Li5Ga2SbSe8 (space group P-42m, No. 111), (1 0 2) surface by r2SCAN+rVV10 (remark: may be polar) → γ_surf 0.59 J/m²
RbMo2O2F9 (space group P2/c) by r2SCAN+rVV10 → calculated E_gap 4.09 eV
Na2Si2O5 (space group P2_1/c, No. 14), p-type conduction by r2SCAN with spin–orbit coupling (remark: The holes are so heavy that they may hop rather than move in bands, which the calculation assumes) → thermoelectric power (TEP) at 900 K with doping of 1e+18 per cubic centimetre 864 μV K⁻¹, thermoelectric power (TEP) at 900 K with doping of 1e+19 per cubic centimetre 666 μV K⁻¹, thermoelectric power (TEP) at 900 K with doping of 1e+20 per cubic centimetre 468 μV K⁻¹, thermoelectric power (TEP) at 900 K with doping of 1e+21 per cubic centimetre 268 μV K⁻¹
Cs2HgTcCl6 (space group R-3m) by r2SCAN+rVV10 → average volume per atom 36.1 Å^3/atom
CaEu2V2O8 (space group R-3m) by r²SCAN → electric field gradient Vzz at Ca -5.06 ×10²¹ V/m², ηQ(Ca) 0.00, magnitude of CQ(Ca) 5.00 MHz, max. NQR freq. (Ca) 1.07 MHz, electric field gradient Vzz at Eu -30.4 ×10²¹ V/m², ηQ(Eu) 0.00
Ba12Cl5F19 (space group P-62m, No. 189) by r²SCAN → me* 0.69 m₀
Ba3LaInSe6 (space group R-3c) by r2SCAN+rVV10 → calculated minimum direct band gap 2.09 eV
I4/mmm Ca4P2O(101) on I4/m Ba2CaWO6(110) by r2SCAN+rVV10 with HSE06 band edges → valence band offset of Ca4P2O with respect to Ba2CaWO6 2.95 eV, conduction band offset of Ca4P2O with respect to Ba2CaWO6 0.744 eV
Co3Ga2Sn2 (space group Immm) by PBEsol+DMFT at 600 K with a fixed double counting → smaller of the magnetic-ion shares of the valence and conduction band edge states in DMFT, taken as 0 when no gap exists or a wide band sets it 0.00 %
YZn2Al3 (space group C2/m, No. 12) by r²SCAN → density of states at the Fermi level 0.34 per eV per atom
Co3Pd4 (space group C2/m, No. 12) by Meep, on r2SCAN → wire-grid extinction ratio (ER) at λ = 365 nm 26.3 dB, wire-grid transmission for the passed polarisation at 365 nm 69 %
Li2GaAlO4 (space group Pmn2_1, No. 31) by PBEsol → calculated E_gap 3.75 eV
Ba2MgSnTe5 (space group Cmc2_1, No. 36) by r2SCAN+rVV10 → ΔHf -1.22 eV per atom
Ni8Si2P (space group Immm, No. 71) by r²SCAN → average volume per atom 10.8 Å^3/atom
Sc6In2BO (space group Fm-3m, No. 225) by r²SCAN → C11 194 GPa, C12 44.8 GPa, C44 75.5 GPa
Ho5S7 (space group C2/m) by r²SCAN → plasma frequency 2.2 eV, Fermi-surface rms of the electron group velocity 0.62 ×10⁶ m/s, electron–phonon coupling-weighted log-average phonon energy ħω_log 15 meV, Allen–Dynes root-mean-square phonon frequency ω2 20 meV, λ⟨ω²⟩ 110 meV², λ-weighted median phonon energy 14 meV
ZnGa3Sn (space group P2_1/m, No. 11) by r²SCAN → D(EF) with spin-orbit interaction 0.33 per eV per atom
TlCeS2 (space group R-3m, No. 166) by r2SCAN+rVV10 shifted to the HSE06 gap → n(E ⊥ c) at 589 nm 2.37, refractive index n in the crystallographic c direction at λ = 589 nm 2.36
Y3NiAl3Ge2 (space group P-62m) by r²SCAN → average volume per atom 19.2 Å^3/atom [experimental value: volume = 19.31 Å³/atom (diffraction)]
WMoFeB2 (space group Imm2) by r²SCAN → ΔHf -0.39 eV per atom
RbAg2MnCl6 (space group P-1, No. 2) by r2SCAN+U+rVV10 → electric field gradient Vzz at Rb -3.12 ×10²¹ V/m², ηQ(Rb) 0.35, magnitude of CQ(Rb) 10.1 MHz, max. NQR freq. (Rb) 5.14 MHz, electric field gradient Vzz at Ag -2.84 ×10²¹ V/m², ηQ(Ag) 0.56
Sm2O2Te (space group I4/mmm) by r²SCAN → bulk modulus 82 GPa
Sc4ZrNi (space group P4/mmm) by r²SCAN → Sc 3d partial density of states at the Fermi level per eV per Sc atom 1.00, Zr 4d partial density of states at the Fermi level per eV per Zr atom 1.08, Ni 3d partial density of states at the Fermi level per eV per Ni atom 0.57
BaH4O2BrCl (space group Cm, No. 8) by PBEsol → mean distance d_avg of the 2 nearest atoms from the Ba site 2.628 Å